First-principles data

tetragonal La₄CaTe₅ (No. 87) / r²SCAN+rVV10 / quadrupole coupling size (La): 2.69 MHz / highest NQR line (La): 0.530 MHz
rhombohedral PaOI (No. 166) / r²SCAN+rVV10 / mean Bader basin volume (Pa): 21.2 Å³ / mean Bader basin volume (O): 11.8 Å³ / mean Bader basin volume (I): 40.9 Å³
orthorhombic V₂Nb₄Si₅ (No. 72) / r2SCAN meta-GGA / bulk modulus: 204 GPa
orthorhombic AlGa₄InP₆ (No. 25) / AM05 / computed widest gap near the Fermi level: 1.470 eV / computed gap between filled and empty levels: 1.470 eV
triclinic dimagnesium diborate (No. 1) / r2SCAN meta-GGA / electron density of states mass: 0.49 m_e / effective density of conduction states at 300 K: 8.6e+18 per cm³ / distance to the next conduction band: 1.83 eV / hole mass: 3.2 m_e / hole density of states mass: 4.7 m_e / effective density of valence states at 300 K: 2.5e+20 per cm³
monoclinic V₃SrO₈ (No. 12), (110) slab, 14.0 Å thick film / SOGGA / magnetic moment: 0.1 μB/atom
MnF₂(110)/SbI₃(10-11) interface / r²SCAN+rVV10 / work of separation: 0.462 J/m² / shortest distance across: 2.36 Å / interface dipole: 0.781 eV
monoclinic ScAuCaTe₃ (No. 11) / r²SCAN shifted to the HSE06 gap+SOC / refractive index at 589 nm (along b): 3.82 / refractive index at 589 nm (at 45° from a): 3.98 / refractive index at 589 nm (at 31° from c): 4.15
orthorhombic InIrSr (No. 62) / r2SCAN meta-GGA / states at the Fermi level per eV per atom of its element (Sr 4d): 0.25 / states at the Fermi level per eV per atom of its element (Ir 5d): 0.43 / states at the Fermi level per eV per atom of its element (In 5s): 0.057 / states at the Fermi level per eV per atom of its element (In 5p): 0.35
orthorhombic Ir₅Re (No. 65) / HSE06 hybrid DFT / lowest optical phonon at the zone centre (negative if imaginary): 94.13 cm⁻¹
trigonal ordered BiTeBr₀.₅Cl₀.₅ (No. 156) / r²SCAN+rVV10 / energy above hull: 0.0 meV/atom / cohesive energy: 2.78 eV/atom / density: 6.41 g/cm³ / formation energy with spin-orbit coupling: -0.557 eV/atom
cubic perovskite cesium strontium trifluoride / r²SCAN shifted to the HSE06 gap / onset of direct absorption at 10 per μm: 9.41 eV / direct absorption at 589 nm: 0.00 per μm / efficiency of an ideal solar cell 0.5 μm thick by direct absorption: 0.0 %
orthorhombic CuKCsSb (No. 63), Sb-121 Mossbauer data / r²SCAN+rVV10 / isomer shift against InSb (Sb): 1.43 mm/s / quadrupole coupling (Sb): -0.52 mm/s / field gradient Vzz (Sb): 1.20 ×10²¹ V/m² / field gradient's asymmetry (Sb): 0.38
amorphous Ta64Zr26Al10 oxide / r²SCAN+rVV10 (remark: a learned potential made the glass; this method failed its lab check; its conductivities tend to be low) / Allen-Feldman thermal conductivity (100 K): 0.378 W/(m K) / Allen-Feldman thermal conductivity (150 K): 0.520 W/(m K) / Allen-Feldman thermal conductivity (200 K): 0.624 W/(m K) / Allen-Feldman thermal conductivity (250 K): 0.700 W/(m K) / Allen-Feldman thermal conductivity (400 K): 0.830 W/(m K) / Allen-Feldman thermal conductivity (500 K): 0.872 W/(m K)
BaSiO3 (P212121), N on O's site, site 4a at 0.18 0.28 0.54 / r²SCAN with HSE06 band edges / zero phonon line (electron capture at charge 0): 4.02 eV / relaxation energy (electron capture at charge 0): 1.21 eV / mean phonon energy (electron capture at charge 0): 77 meV / lower bound on the Huang Rhys factor (electron capture at charge 0): 15.7 / classical barrier to nonradiative capture (electron capture at charge 0): 1.64 eV / emission peak if radiative (electron capture at charge 0): 2.82 eV
rhombohedral PaCs₈O₆ (No. 148) / HSE06 hybrid DFT / computed band gap: 0.0 eV
orthorhombic Ir₅La₂Ge₃ (No. 72) / r2SCAN meta-GGA / mean Bader basin volume (La): 20.0 Å³ / mean Bader basin volume (Ir): 20.9 Å³ / mean Bader basin volume (Ge): 14.4 Å³
Nb5In2 (C2/m) / MACE-MPA-0 (machine-learned potential) / shear modulus (Hill average): 46.18 GPa / Young's modulus (Hill average): 124.9 GPa / Poisson's ratio (Hill average): 0.352 / longitudinal speed of sound in a polycrystal: 4.853 km/s / transverse speed of sound in a polycrystal: 2.316 km/s / elastic Debye temperature: 290.0 K
cubic Fe₃Ge (No. 225), uniaxial [111] strain of +1.2% / DFT (PBEsol) / magnetic moment: 1.3 μB/atom [measured: unstrained Fe3Ge (Fm-3m): saturation moment per atom 1.323 μB (saturation magnetisation)]
monoclinic AlGa₂P₂Sb (No. 8) / DFT (PBEsol) (remark: doubtful) / hole mass (harmonic mean over directions): 0.183 m_e
AgGaSeS (Cc) / r2SCAN meta-GGA / distance to the next valence band: 0.23 eV
Ba4GaI2Br (P2/m) / r²SCAN+rVV10 / quadrupole coupling size (Br): 26.6 MHz / highest NQR line (Br): 14.0 MHz
tetragonal Ag₂Pd₅Te (No. 107) / r2SCAN meta-GGA / nearest neighbours (Pd–Te): 2.52 Å / nearest neighbours (Pd–Ag): 2.80 Å
triclinic C₂₆H₂₂MnN₁₂ (No. 2) / r²SCAN+rVV10 / energy above hull: 232 meV/atom / cohesive energy: 5.10 eV/atom / density: 1.50 g/cm³